Calculated properties

Calculations on La2NbO5 (I4/m, No. 87) with HSE yield a calculated direct band gap of 2.48 eV and a calculated band-gap energy (incl. SOC) of 2.48 eV.
With HSE, we obtain for antifluorite dimagnesium silicide a calculated direct band gap of 2.54 eV and a calculated band-gap energy (incl. SOC) of 0.55 eV. As measured, it has a smallest direct gap of 2.17 eV and a band gap of 0.78 eV (optical indirect gap).
Calculations on Rb3CrPu2Se6 (C2/m, No. 12) with r²SCAN+rVV10 yield a calculated direct band gap of 0.46 eV and a calculated band-gap energy (incl. SOC) of 0.30 eV.
With HSE, we obtain for RaTe (Fm-3m) a calculated direct band gap of 2.80 eV and a calculated band-gap energy (incl. SOC) of 2.24 eV.
With r²SCAN, we obtain for Ga2MoO5 (Pnnm) a calculated direct band gap of 0.40 eV.
With HSE, we obtain for NaNiP3O9 (R3, No. 146) a calculated direct band gap of 6.22 eV.
Calculations on Ba3U2SnS9 (P-3m1, No. 164) with HSE yield a calculated direct band gap of 1.24 eV.
With r²SCAN+rVV10, we obtain for cubic antiperovskite K3OI a calculated direct band gap of 1.58 eV and a calculated band-gap energy (incl. SOC) of 1.58 eV.
With HSE, we obtain for SrAg2RuCl8 (P-1, No. 2) a calculated direct band gap of 1.19 eV.
With HSE, we obtain for MnUI6 (P-31m) a calculated direct band gap of 2.46 eV.
With r²SCAN+rVV10, we obtain for C9H16ClNO5 (P-1, No. 2) a calculated direct band gap of 3.93 eV.
With HSE, we obtain for LiRhO2 (Fd-3m, No. 227) a calculated direct band gap of 3.37 eV and a calculated band-gap energy (incl. SOC) of 3.37 eV.